crystal & space group & case & theory & remark & highest zone-center phonon frequency [cm-1] & experiment \\
\hline
LiBGeO4 & I-4 & - & PBEsol & without LO-TO splitting & 924 & - \\
Y₂Ti₃MoO₁₂ & No. 2 & - & r2SCAN & without LO-TO splitting & 896 & - \\
Pd2CuIn & P3m1 & - & PET-OMat-S (machine-learned potential) & without LO-TO splitting & 217 & - \\
CuScSeS & No. 156 & - & r2SCAN & without LO-TO splitting & 297 & - \\
ZrSnSe₄ & No. 115 & - & PET-MAD-S 1.6 (machine-learned potential) & without LO-TO splitting & 236 & - \\
TaMo₃ & No. 123 & - & PET-OMAD-S (machine-learned potential) & without LO-TO splitting & 246 & - \\
SrTiSiO5 & C2/c & - & r2SCAN & without LO-TO splitting & 986 & - \\
cuprite (red copper oxide) & - & at p = 20 GPa & PBEsol & without LO-TO splitting & 790 & Cu2O (cuprite, Pn-3m) at ambient pressure: highest zone-centre phonon 605 cm⁻¹ (single crystal, infrared reflectance with Kramers-Kronig transformation) \\
tetragonal germanium(IV) oxide & - & under biaxial strain of -1.2% in the (001) plane & PBE & without LO-TO splitting & 793 & unstrained GeO2 (rutile, P42/mnm): highest zone-centre phonon 870 cm⁻¹ (B2g Raman) \\
sodalite-type Li₄Al₃Si₃O₁₂Cl & - & - & r2SCAN & without LO-TO splitting & 1041 & - \\
LiTaWO₆ & No. 146 & - & r2SCAN & without LO-TO splitting & 989 & - \\
Bi2CdS4 & C2/m & - & r2SCAN & without LO-TO splitting & 295 & - \\
β-cristobalite SiO2 & I-42d & -2% uniaxial strain along [001] & PBEsol & without LO-TO splitting & 1110 & unstrained SiO2 (rutile (stishovite), P42/mnm): highest zone-centre phonon 967 cm⁻¹ (Raman scattering) \\
HgAlS2 & Amm2 & - & r²SCAN+rVV10 & without LO-TO splitting & 468 & - \\
lead metaantimonate & No. 162 & - & PBEsol & without LO-TO splitting & 640 & - \\
BaMg₂Sb₂ & No. 164 & - & PBEsol & without LO-TO splitting & 237 & - \\
rock-salt hafnium(III) nitride & No. 225 & under biaxial strain of +3% in the (001) plane & PBEsol & without LO-TO splitting & 527 & - \\
InPaO₄ & No. 166 & - & r2SCAN & without LO-TO splitting & 591 & - \\
CaC2-type lanthanum carbide & - & - & PBEsol & without LO-TO splitting & 1650 & - \\
Fe₃TlSe₃ & No. 176 & - & PET-OMat-S (machine-learned potential) & without LO-TO splitting & 285 & - \\
antifluorite dimagnesium stannide & - & - & PET-MAD-S 1.6 (machine-learned potential) & without LO-TO splitting & 221 & highest zone-centre phonon 221 cm⁻¹ (antifluorite, ceramic, 300 K, Raman spectroscopy) \\
Cu₃HgC & No. 221 & - & MACE-MPA-0 (machine-learned potential) & without LO-TO splitting & 428 & - \\
Ba₂ZnF₆ & No. 139 & - & HSE06 & without LO-TO splitting & 459 & - \\
LaLiSi₃ & No. 107 & - & PBEsol & without LO-TO splitting & 499 & - \\